Calculated properties

formula; space group; system; measured; theory; remark; result
tetragonal CaMnSb2; P4/nmm; -; -; r²SCAN+rVV10; -; "field gradient Vzz (Ca) -0.05 ×10²¹ V/m²; field gradient's asymmetry (Ca) 0.00; quadrupole coupling size (Ca) 0.047 MHz; highest NQR line (Ca) 0.010 MHz; field gradient Vzz (Mn) 1.31 ×10²¹ V/m²; field gradient's asymmetry (Mn) 0.00"
tetragonal Ca3EuBi2O; I4mm; -; -; hybrid DFT (HSE06); -; calculated band gap 1.11 eV
non-crystalline Zr2Al2O7; -; Al-site Pt (Pt_{Al}), average over sites; -; hybrid DFT (HSE06); "this method missed its lab check; a learned potential made the glass; only 2 of 6 sites gave a value"; "vertical level above valence band (charge -1 to -2) 5.63 eV; vertical level below conduction band (charge -1 to -2) -0.33 eV"
tetragonal Ba2Zn3In4Sn; P-4m2; -; -; DFT (r2SCAN); -; "mean Bader basin volume (Ba) 28.4 Å³; mean Bader basin volume (Zn) 22.1 Å³; mean Bader basin volume (In) 28.3 Å³; mean Bader basin volume (Sn) 30.7 Å³"
tetragonal Zr4GeP; P4/mcc; -; -; DFT (r2SCAN); -; "colour CIELAB (L*) 77; colour CIELAB (a*) 2; colour CIELAB (b*) 3; colour CIELAB (C*) 4"
BaNiSi2; Pmmn; -; -; DFT (r2SCAN); -; "mean Bader basin volume (Ba) 27.9 Å³; mean Bader basin volume (Ni) 16.5 Å³; mean Bader basin volume (Si) 19.2 Å³"
HoRu2Ge2; I4/mmm; -; -; DFT (r2SCAN); -; resistivity times mean free path along worst axis 19.1 ×10⁻¹⁶ Ω m²
Zr3C2; Fddd; -; -; DFT (r2SCAN); -; "mean Bader charge (Zr) 1.48 e; mean Bader charge (C) -2.21 e"
orthorhombic SrAl2Se4; Cccm; Sr-site Tb (Tb_{Sr}), under the most favorable growth conditions for the defect; -; r²SCAN+rVV10 with HSE06 band edges; -; formation energy with Fermi level in mid gap 0.41 eV
SiGe (110) with a Zr5Si3 overlayer; -; -; -; r²SCAN with HSE06 band edges; -; "electron barrier 0.62 eV; hole barrier 0.42 eV"
cubic Laves phase LaIr2; -; -; volume 18.92 Å³/atom (diffraction); DFT (r2SCAN); -; volume 19.0 Å³ per atom
orthorhombic Ru3Al2B2; Cmmm; -; -; DFT (r2SCAN); -; "reflectance (450 nm) 41 %; reflectance (550 nm) 45 %; reflectance (633 nm) 47 %; reflectance (650 nm) 47 %"
cubic USi3; Pm-3m; -; -; MS2; -; net moment 0.00 μB per atom
tetragonal PdBe4; I4/m; -; -; DFT (r2SCAN); -; energy of formation -0.25 eV per atom
monoclinic Cd16Zn7SnSe16S8; Pm; -; -; HSEsol; -; net moment 0.00 μB per atom
monoclinic Cd3Zn3SeOTe4; Cm; -; -; DFT (r2SCAN); doubtful: the cell and its end members may not have kept one structure; energy of mixing from Cd3Zn3Se2Te4 and Cd3Zn3O2Te4 in the Cm structure 37.03 meV/atom
rhombohedral CdHfO3; R-3; -; -; hybrid DFT (HSE06); -; calculated band gap 4.59 eV
rhombohedral Si19Te8; R3c; -; -; DFT (r2SCAN); -; "energy above hull 109 meV/atom; cohesive energy 3.91 eV/atom; density 4.40 g/cm³; formation energy with spin-orbit coupling 0.050 eV/atom"
Sr4MgSi2N6; Fddd; -; -; DFT (r2SCAN); -; "strongest infrared line 843 cm-1; strongest infrared line's intensity 2457 km/mol; total infrared intensity 12373 km/mol; highest polar longitudinal frequency 927 cm-1"
PtInTe; Pca21; -; -; DFT (r2SCAN); -; "band centre from the Fermi level (filled shells, Te 5s) -11.59 eV; electrons per atom (filled shells, Te 5p) 4.0; band centre from the Fermi level (filled shells, Te 5p) -3.45 eV"
Ba2SrTaO6; C2/m; -; -; DFT (r2SCAN); -; "sizes of spin moments (with spin-orbit coupling, O) 0.16 μB; net spin moment (with spin-orbit coupling) 1.00 μB per formula unit"
(0001) rhombohedral Cs2Cu3SnF12 surface; R-3m; top layer 3 F, then 3 Cu, from the bulk band edges; -; hybrid DFT (HSE06); -; surface electron affinity 3.52 eV
Tl2CrSnF6; Pmmn; -; -; r²SCAN+U; -; "energy above hull 123 meV/atom; density 6.20 g/cm³; formation energy with spin-orbit coupling -2.232 eV/atom"
MnAmSbO6; P-31c; -; -; r²SCAN+U; -; "quadrupole coupling size (Sb) 54.8 MHz; highest NQR line (Sb) 16.3 MHz; field gradient Vzz (O) -8.31 ×10²¹ V/m²; field gradient's asymmetry (O) 0.53; quadrupole coupling size (O) 5.14 MHz; highest NQR line (O) 1.47 MHz"
monoclinic Mn(SO4)2; C2/m; -; -; r²SCAN+U+rVV10 and HSE06; -; "electronic permittivity 3.41; ionic permittivity 3.59; refractive index 1.85; birefringence 0.641; reflectance below the gap 0.088; electronic polarisability 14.4 Å³ per formula unit"
tetragonal Yb3Cu2O4Br2; I4/mmm; -; -; r²SCAN+rVV10; -; "magnetisation 0.064 T; spin polarisation at Fermi level -92 %"
monoclinic Sr2CrNpS6; P21/c; -; -; DFT (r2SCAN); -; "calculated least direct gap 0.61 eV; calculated band gap with spin-orbit coupling 0.35 eV"
(001) orthorhombic Pd8AuIn2 surface; Immm; 18.0 Å slab; -; r²SCAN+SOC; -; density of states within about 0.2 eV of the Fermi level 0.585 states/eV per atom
kesterite Cu2ZnGeS4; I-4; n-type carriers; -; r²SCAN with spin–orbit coupling; The undoped crystal's own electrons and holes change the coefficient by 10 μV/K or more up to 10¹⁸ per cm³ at 900 K, and the second set's often at heavier doping and lower temperature too. Those values hang on the gap, and on giving electrons and holes the same relaxation time. r2SCAN usually makes a gap too narrow. HSE06 gives these bands a gap of 1.91 eV; "highest power factor over relaxation time (300 K) 5.6 ×10¹⁰ W/(m K² s); highest power factor over relaxation time (600 K) 17 ×10¹⁰ W/(m K² s); highest power factor over relaxation time (900 K) 29 ×10¹⁰ W/(m K² s)"
tetragonal MnCr; P4/nmm; superlattice with 4/4 periodicity; -; DFT (PBEsol); -; volume 10.8 Å³ per atom
tetragonal CaMg3Au4; P4/mmm; -; -; PET-MAD-S 1.6 (machine-learned potential); -; "elastic constant C44 29.06 GPa; Poisson's ratio (Hill average) 0.348; longitudinal speed of sound in a polycrystal 3.227 km/s; transverse speed of sound in a polycrystal 1.556 km/s; elastic Debye temperature 194.5 K"
tetragonal Sr2HgO3; I4/mmm; -; -; r²SCANh; -; calculated smallest direct gap 2.210 eV